crystal & space group & case & experimental value & theory & result \\
\hline
Co$_5$Pt$_4$Ni & No. 47 & - & - & LDA & DOS near E$_F$ (about ±0.2 eV) 1.167 states/eV per atom; spin polarization near the Fermi level -56.61 %; G$_{VRH}$ 131.8 GPa; E$_{Hill}$ 340.4 GPa; highest spin moment of any atom 1.740 μ_B; magnetocrystalline anisotropy energy E$_{MCA}$ (positive favors an easy axis) -0.036 meV per atom \\
Ir$_2$PdZn$_4$ & No. 139 & - & - & BEEF-vdW & DOS near E$_F$ (about ±0.2 eV) 0.225 states/eV per atom \\
Fe3Pt & P4/mmm & - & Fe3Pt (Pm-3m): ordered moment = 2.7 μB (for Fe) & PBEsol+SOC & DOS near E$_F$ (about ±0.2 eV) 0.945 states/eV per atom; highest spin moment of any atom 2.783 μ_B; largest single-atom μ$_{orb}$ (magnitude) 0.098 μ_B; ΔE relative to P2/m -19.26 meV per atom \\
V5Mo3 & P4/mmm & - & - & PBEsol & DOS near E$_F$ (about ±0.2 eV) 1.018 states/eV per atom \\
Y$_2$TeSe$_3$ & No. 115 & - & - & vdW-DF-cx & DOS near E$_F$ (about ±0.2 eV) 0.165 states/eV per atom \\
Zr5Te4 & I4/m & +1% uniaxial strain along [100] & - & r2SCAN & DOS near E$_F$ (about ±0.2 eV) 0.593 states/eV per atom; ΔE vs. the undeformed cell 0.537 meV per atom; uniaxial stress (tension positive) 0.666 GPa \\
TiP$_4$ & No. 12 & fixed VP$_4$ cell & - & vdW-DF3-opt1 & DOS near E$_F$ (about ±0.2 eV) 0.406 states/eV per atom \\
UFe2In & Fm-3m & - & - & LDA & DOS near E$_F$ (about ±0.2 eV) 2.048 states/eV per atom; mean Fermi velocity ⟨v$_F$⟩ 1.066 10⁵ m/s; highest spin moment of any atom 0.001 μ_B \\
AuIn$_2$SnBi & No. 156 & - & - & r2SCAN & DOS near E$_F$ (about ±0.2 eV) 0.461 states/eV per atom \\
PdAu$_4$Ag$_3$ & No. 139 & +2.4% (001) biaxial strain, out-of-plane dimension fixed & - & PBEsol & DOS near E$_F$ (about ±0.2 eV) 0.320 states/eV per atom; ΔE vs. the undeformed cell 17.47 meV per atom; mean in-plane normal stress in the tension-positive convention 6.561 GPa \\
AgZrTa & No. 67 & - & - & HSE06 & DOS near E$_F$ (about ±0.2 eV) 0.820 states/eV per atom \\
HfAg$_5$ & No. 123 & - & - & LDA & DOS near E$_F$ (about ±0.2 eV) 0.521 states/eV per atom \\
ScWFe & No. 74 & - & - & MGGAC & DOS near E$_F$ (about ±0.2 eV) 0.590 states/eV per atom; spin polarization near the Fermi level 5.24 %; highest spin moment of any atom 1.747 μ_B \\
Sr$_2$IrPt$_3$In$_4$ & No. 115 & - & - & HSE06 & DOS near E$_F$ (about ±0.2 eV) 0.327 states/eV per atom; G$_{VRH}$ 21.64 GPa; E$_{Hill}$ 60.13 GPa; C$_{11}$ 117.7 GPa; C$_{12}$ 62.22 GPa; C$_{13}$ 84.78 GPa \\
Sn$_3$Se$_2$Te$_4$ & No. 164 & fixed Zr$_3$Se$_2$Te$_4$ cell & - & r²SCAN+D3(BJ) & DOS near E$_F$ (about ±0.2 eV) 0.286 states/eV per atom \\
Ba2CaTaSe6 & C2/m & - & - & r²SCAN+D3(BJ)-ATM & DOS near E$_F$ (about ±0.2 eV) 0.427 states/eV per atom \\